Computed values

r2SCAN meta-GGA predicts that YHgTl (P3̄m1) has a principal EFG component V_zz at the Y site of -1.87 ×10²¹ V/m², an Y quadrupolar asymmetry parameter η_Q of 0.00, a principal EFG component V_zz at the Tl site of 5.27 ×10²¹ V/m² and a Tl quadrupolar asymmetry parameter η_Q of 0.00.

rev-vdW-DF2 gives TaAl5 (P4/nmm) a mean atomic volume of 16 Å3/atom.

SevenNet-0 (machine-learned potential) predicts that V2Fe3Sn3 (Pmmm) has a B_0 of 126 GPa.

r2SCAN meta-GGA predicts that KYbO₂ (P6₃/mmc) has an opposite-spin valence band edge below the VBM of 0.49 eV and an E_CBM(opposite spin) − E_CBM of 2.96 eV.

r2SCAN meta-GGA gives Zr3Mn2Au (P4/mmm) a Mn-site μ_spin magnitude (incl. SOC) of 3.72 Bohr magnetons and a net spin moment with SOC of 4.73 μB per formula unit.

Experiment gives unstrained Mo3Te4 (hR15, R-3) a band gap of 0 eV (a metal, no gap). HISS gives Mo₃Te₄ (R3̄) (+2% uniaxial strain along [0001]) a calculated band gap of 0.0 eV.

TASK gives a KHBr₂(100) slab (I4/mcm) (7.3 Å film) (remark: doubtful: the result may have an error that comes from the set-up or the analysis) a calculated E_g^dir of 7.208 eV.

r2SCAN+rVV10 gives Pm-3m CoAl(110) on P42/mcm AgTaF6(102) (remark: this method failed a lab check: work of separation) an ideal work of separation (W_sep) of 1.08 J/m2.

r2SCAN meta-GGA gives Mg₂ZnNpO₆ (R3) a formation energy relative to the convex hull of 47 meV/atom, a cohesive energy (E_coh) of 5.32 eV/atom, a calculated density of 6.50 g/cm^3 and a heat of formation with spin-orbit effects included of -2.725 eV/atom.

Experiment gives Ta2Al (P42/mnm) a formation enthalpy of -0.118 eV/atom (298 K, Knudsen effusion mass spectrometry). r2SCAN meta-GGA gives Ta₂Al (P6̄2m) a ΔH_f of -0.1 eV/atom.

Experiment gives CuAlO2 (R-3m) a volume of 10.04 Å³/atom (diffraction). r2SCAN+U gives delafossite CuAlO₂ (R3̄m) a mean atomic volume of 10 Å3/atom.

DFT (PBEsol) gives Ca₃ZnO₄ (I4/mmm) a ΔH_f of -2.6 eV/atom.